DFT results

In the lab, Yb2Ti2O7 (Fd-3m) shows an ordered moment of 0.87 μB (for Yb, neutron powder diffraction). We ran PBE0 on Yb2Ti2O7 (space group Fd-3m) and found that its spin magnetic moment of Yb is 0.97 μB.